Computed values

crystal, symmetry, functional, result, expt.
copper dinitrate, R-3, r2SCAN+U+rVV10, shear modulus of elasticity 12 GPa; Young's modulus E 29 GPa, -
Cs3Mo2O7Br, P6_3/mmc, r²SCAN, shear modulus of elasticity 11.1 GPa; Young's modulus E 28.8 GPa; Poisson's ratio σ 0.30; calculated density 4.37 g/cm³; bulk modulus B 22.3 GPa; universal anisotropy index A^U 0.53, -
SrPd3Ge2, Imma, r²SCAN, shear modulus of elasticity 40.1 GPa; Young's modulus E 107 GPa; Poisson's ratio σ 0.33; calculated density 8.18 g/cm³; bulk modulus B 104 GPa; universal anisotropy index A^U 0.12, -
ScIrGa2, Cmcm, r²SCAN, shear modulus of elasticity 38.4 GPa; Young's modulus E 105 GPa; Poisson's ratio σ 0.37; calculated density 9.35 g/cm³; bulk modulus B 125 GPa; universal anisotropy index A^U 3.0, -
BaZn4Ge3, P4/mmm, r²SCAN, shear modulus of elasticity 38.3 GPa; Young's modulus E 96.0 GPa; Poisson's ratio σ 0.25; calculated density 6.39 g/cm³; bulk modulus B 64.8 GPa; universal anisotropy index A^U 0.22, -
ScRuAuZn, Pmmm, r²SCAN, shear modulus of elasticity 61.3 GPa; Young's modulus E 162 GPa; Poisson's ratio σ 0.32; calculated density 10.8 g/cm³; bulk modulus B 153 GPa; universal anisotropy index A^U 0.90, -
Re8CuAl5, P4/mmm, r²SCAN, shear modulus of elasticity 140 GPa; Young's modulus E 353 GPa, -
AgSeO4, C2/c, r²SCAN, shear modulus of elasticity 12.7 GPa; Young's modulus E 31.7 GPa; Poisson's ratio σ 0.24; calculated density 4.48 g/cm³; bulk modulus B 16.5 GPa; universal anisotropy index A^U 6.1, -
Bi2TeI, R-3m, r2SCAN+rVV10, shear modulus of elasticity 11.7 GPa; Young's modulus E 30.0 GPa; Poisson's ratio σ 0.28; calculated density 7.32 g/cm³; bulk modulus B 20.0 GPa; universal anisotropy index A^U 2.1, "bulk modulus = 37 GPa (powder, synchrotron XRD in a diamond anvil cell)"
SrPd3Si, P4/nmm, r²SCAN, shear modulus of elasticity 41 GPa; Young's modulus E 110 GPa, -
SrZn2Si2, I4/mmm, r²SCAN, shear modulus of elasticity 48.0 GPa; Young's modulus E 118 GPa; Poisson's ratio σ 0.23; calculated density 4.80 g/cm³; bulk modulus B 71.8 GPa; universal anisotropy index A^U 0.05, -
T2-MgAl2C2, -, r²SCAN, shear modulus of elasticity 101 GPa; Young's modulus E 245 GPa, -